Simulation summary

Formula & Symmetry & Case & Functional & Remark & Result & experimental value \\
\hline
Nb$_3$GeC$_2$ & No. 194 & - & r²SCAN & - & CIE L* 81; CIELAB a* -3; b* 7; CIE 1976 a,b chroma 8 & - \\
Mn2CoAl & F-43m & - & SCAN & doubtful: it includes the strain energy of another functional's geometry & formation enthalpy -0.20 eV/atom & - \\
TaTi$_2$Ge & No. 123 & - & r²SCAN & - & titanium 3d occupation number per atom 2.9; mean energy of the filled titanium 3d states measured from the Fermi level -1.41 eV; tantalum 5d occupation number per atom 4.1; mean energy of the filled tantalum 5d states measured from the Fermi level -1.47 eV; germanium 4s occupation number per atom 1.4; mean energy of the filled germanium 4s states measured from the Fermi level -9.07 eV & - \\
Ga$_3$ZnPtIr$_3$ & No. 99 & - & r²SCAN & - & K$_0$ 232 GPa & - \\
Y$_2$BaGeN$_4$ & No. 63 & at a temperature of 300 K & r²SCAN & - & median mean free path Λ of thermal energy carriers 46 nm; median phonon group velocity (heat-carrying modes) 3.1 km/s; median lifetime of the phonons responsible for heat conduction 16 ps & - \\
Ru$_3$Nb$_2$La & No. 123 & (100) plane strained biaxially by +0.8% & GGA-PBEsol & - & softest optical mode frequency at q = 0 (negative if unstable) 57.04 cm⁻¹ & - \\
ZrCu$_2$Te$_2$Se & No. 12 & - & r²SCAN+SOC & The undoped crystal's own electrons and holes change the coefficient by 10 μV/K or more up to 10¹⁸ per cm³ at 300 K, up to 10¹⁹ at 600 K and up to 10²⁰ at 900 K, and the second set's often at heavier doping and lower temperature too. Those values hang on the gap, and on giving electrons and holes the same relaxation time. r2SCAN usually makes a gap too narrow. HSE06 gives these bands a gap of 0.60 eV & S$_{undoped}$(300 K) with DOS scattering 380 μV/K; S$_{undoped}$(600 K) with DOS scattering 201 μV/K; S$_{undoped}$(900 K) with DOS scattering 134 μV/K & - \\
monolayer phosphorene on TiSe2 & - & - & r²SCAN+rVV10 with HSE06 band edges & this method failed a lab check: a barrier's change between two contacts, against spectra & electron injection barrier 1.261 eV; hole injection barrier 0.256 eV & - \\
Ga$_3$Co & No. 136 & - & r²SCAN+D3 & - & formation enthalpy -0.20 eV/atom & formation enthalpy -117.6 kJ/mol (powder, 298 K, direct synthesis calorimetry) \\
amorphous B$_{12}$Co$_{75}$Ga$_5$Mo$_8$ alloy & - & - & r²SCAN & a learned potential made the glass; some cells are partly ordered & harmonic lattice specific heat C$_V$ at 500 K 0.421 kJ/(kg K); harmonic lattice specific heat C$_V$ at 600 K 0.427 kJ/(kg K) & - \\
InPt$_5$Si & No. 123 & (100)-oriented surface, outermost layer half a plane of Pt$_2$In, subsurface Pt$_3$Si & r²SCAN & - & workfunction 4.67 eV & - \\
Ta3Pd2Se & P4/nmm & - & r²SCAN & - & magnetization M 0.00 Bohr magnetons per atom & - \\
Cu$_3$Ni$_2$ & No. 12 & - & MACE-MPA-0 (machine-learned potential) & - & softest optical mode frequency at q = 0 (negative if unstable) 157.3 cm⁻¹ & - \\
GaIn$_3$Au$_2$Ti$_2$ & No. 69 & - & PET-MAD-S 1.6 (machine-learned potential) & - & K$_0$ 94 GPa & - \\
YSn3 on 3C-SiC(001) & - & - & r²SCAN with HSE06 band edges & this method failed its lab check & electron injection barrier 0.45 eV; hole injection barrier 1.77 eV & - \\
Al$_5$Ga$_3$ & No. 65 & - & r²SCAN & - & (ρλ)_max (worst transport axis) 5.86 ×10⁻¹⁶ Ω m² & - \\